{"formula": "Sr2Pt3Sn", "sg": "No. 166", "xc": "r2SCAN+D3(BJ)-ATM+SOC", "computed bandgap energy [eV]": 0.00}
{"formula": "Cs2Sr2IrO6", "sg": "C2/m", "xc": "r2SCAN shifted to the HSE06 gap", "computed absorption onset relative to the band gap [eV]": 0.10, "photon energy at which the direct absorption coefficient reaches 10 μm⁻¹ [eV]": 2.53, "direct-transition absorption coefficient α(589 nm) [per μm]": 0.00, "η_max of an ideal 0.5 μm thick solar cell (direct transitions only) [%]": 9.8}
{"formula": "BaMnCrO6", "sg": "No. 164", "xc": "r2SCAN+U", "computed bandgap energy [eV]": 0.00}
{"formula": "(001) MgGa2V3O8 surface", "sg": "No. 12", "case": "a half-occupied layer of Mg termination above Ga", "xc": "r²SCAN", "mean in-plane tensile surface stress [N/m]": 0.2}
{"formula": "LiAuIn2Te4", "sg": "I-42m", "xc": "r2SCAN+rVV10", "energy separation ΔE to the next valence band [eV]": 0.00}
{"formula": "GeS", "sg": "No. 19", "xc": "HSE06", "optical dielectric constant": 8.59, "refractive index n": 2.93, "Δn": 0.060, "reflectance in the transparent region below the gap": 0.241, "electronic contribution to the polarizability [Å³ per formula unit]": 7.93, "expt.": "GeS (Pnma): electronic permittivity = 14.8 (along c), refractive index = 3.267 (at 589 nm)"}
{"formula": "ZnIn2TeSe3", "sg": "No. 1", "xc": "r2SCAN+rVV10", "F_vib(50 K) [meV atom⁻¹]": 23, "F_vib(100 K) [meV atom⁻¹]": 17, "F_vib(200 K) [meV atom⁻¹]": -8, "F_vib(298 K) [meV atom⁻¹]": -45, "F_vib(600 K) [meV atom⁻¹]": -201, "F_vib(1000 K) [meV atom⁻¹]": -469}
{"formula": "Pnma ZrPtGe(100) on F-43m ZnSe(100)", "xc": "r2SCAN+rVV10 with HSE06 band edges", "remark": "this method failed a lab check: a barrier's change between two metals on one substrate", "electron Schottky barrier [eV]": 0.42, "hole Schottky barrier [eV]": 1.92}
{"formula": "FeCu6Zn5", "sg": "No. 65", "xc": "r2SCAN + spin-orbit coupling", "net spin magnetization [T]": 0.25}
{"formula": "TiSn2Se6", "sg": "No. 12", "xc": "HSE06", "computed bandgap energy [eV]": 0.46}
{"formula": "ZrCoBi", "sg": "F-43m", "case": "Zr vacancy", "xc": "r2SCAN with HSE06 band edges", "remark": "further charges may be stable", "(0/-1) defect level above the top of the valence band [eV]": 0.58, "(0/-1) defect level below the bottom of the conduction band [eV]": 0.73, "(-1/-3) defect level above the top of the valence band [eV]": 1.01, "(-1/-3) defect level below the bottom of the conduction band [eV]": 0.30, "(-3/-4) defect level above the top of the valence band [eV]": 1.13, "(-3/-4) defect level below the bottom of the conduction band [eV]": 0.18}
{"formula": "MnFe4", "sg": "Fmmm", "case": "(013) surface", "xc": "r²SCAN", "surface formation energy [J/m²]": 2.12}
{"formula": "Ag2TeSe2", "sg": "No. 12", "xc": "r2SCAN+rVV10", "B0 [GPa]": 62}
{"formula": "ThFe2Si2", "sg": "No. 139", "xc": "r²SCAN", "CIELAB lightness L*": 75, "CIE 1976 a* coordinate": 1, "CIELAB b* (+ yellow, − blue)": 3, "CIELAB chroma C*": 3}
{"formula": "WMo2Te6", "sg": "No. 187", "xc": "r2SCAN and r2SCAN+rVV10", "highest infrared-active longitudinal optical mode frequency [1/cm]": 293}
{"formula": "ordered Hg0.4Cd0.6S", "sg": "No. 160", "xc": "PET-OMat-S (machine-learned potential)", "mean atomic volume [Å³/atom]": 26.5}
{"formula": "MnAuAg", "sg": "I4mm", "xc": "GGA-PBEsol", "enthalpy of formation [eV/atom]": 0.06}
{"formula": "Sc2Ti2GaGe", "sg": "No. 99", "case": "1:1 superlattice", "xc": "AM05", "remark": "doubtful: the run may have ended in a false, metastable or unconverged electronic or spin state", "largest single-site spin moment (m_max) [μB]": 0.004}
{"formula": "Ti2CoNi3Al10", "sg": "Amm2", "xc": "r2SCAN+rVV10", "density of states within about 0.4 eV of the Fermi energy [states/eV per atom]": 0.343, "alloy formation enthalpy from the I4/mmm parent compounds TiNi2Al5 and TiCo2Al5 [meV atom⁻¹]": 0.1}
{"formula": "Sc3HfP4", "sg": "Cmmm", "xc": "r²SCAN", "enthalpy of formation [eV/atom]": -1.66}
{"formula": "Sr2Ca2Bi2Se", "sg": "I4/mmm", "xc": "HSE06 + spin-orbit coupling", "intrinsic carrier concentration at 300 K [cm⁻³]": 1e+14, "intrinsic carrier concentration at 600 K [cm⁻³]": 4.4e+16, "intrinsic carrier concentration at 900 K [cm⁻³]": 5.6e+17}
{"formula": "LiSrSb", "sg": "No. 62", "xc": "r2SCAN and r2SCAN+rVV10", "optical dielectric constant": 8.54, "ε_ion": 7.67, "refractive index n": 2.92, "Δn": 0.047, "reflectance in the transparent region below the gap": 0.240, "electronic contribution to the polarizability [Å³ per formula unit]": 13.9}
{"formula": "SrCd2Ge2", "sg": "I4/mmm", "xc": "r²SCAN", "principal EFG component Vzz at the Sr site [×10²¹ V/m²]": 1.92, "Sr quadrupolar asymmetry parameter ηQ": 0.00, "magnitude of the Sr quadrupole coupling constant [MHz]": 14.1, "highest NQR transition frequency for Sr [MHz]": 2.35, "principal EFG component Vzz at the Cd site [×10²¹ V/m²]": -3.89, "Cd quadrupolar asymmetry parameter ηQ": 0.00}
{"formula": "Hg3AsS4Br", "sg": "No. 186", "xc": "vdW-DF2", "enthalpy of formation [eV/atom]": -0.12}
{"formula": "AuSnIn2", "sg": "No. 6", "xc": "SevenNet-0 (machine-learned potential)", "lowest q = 0 optical phonon frequency ν_opt (minus sign if imaginary) [1/cm]": 29.92}
{"formula": "Mg2FeSbO6", "sg": "R3", "case": "at 600 K", "xc": "r2SCAN+U", "median MFP of heat-carrying phonons [nm]": 28, "median speed of heat-carrying phonons [km s⁻¹]": 4.1, "thermal-conductivity-weighted median phonon lifetime [ps]": 5.8}
{"formula": "HfZr2Ag", "sg": "P4/mmm", "xc": "r²SCAN", "nearest-neighbour Zr–Ag distance [Å]": 3.04, "nearest-neighbour Hf–Zr distance [Å]": 3.13}
{"formula": "PdPt5", "sg": "No. 123", "xc": "r²SCAN", "C11 [GPa]": 345, "C12 [GPa]": 190, "C13 [GPa]": 216, "C33 [GPa]": 297, "C66 [GPa]": 44.1}
{"formula": "Tl3Cd8In2Te5F11", "sg": "No. 115", "case": "carriers: holes", "xc": "HSE06 with spin-orbit coupling where it matters, averaged at 300 K, over all directions", "avg. mh* at the HSE06 level [mₑ]": 0.98}
{"formula": "Mg5IrAg", "sg": "No. 123", "xc": "r²SCAN", "nearest-neighbour Mg–Ir distance [Å]": 2.69, "nearest-neighbour spacing d(Mg–Mg) [Å]": 2.78, "nearest-neighbour Mg–Ag distance [Å]": 2.95}
{"formula": "BaYCu2O5", "sg": "P4/mmm", "xc": "r²SCAN", "Curie–Weiss temperature [K]": -184}
{"formula": "MnGe2O6", "sg": "No. 136", "xc": "r2SCAN+U", "density ρ [g cm⁻³]": 5.87, "energy relative to competing phases [meV atom⁻¹]": 0}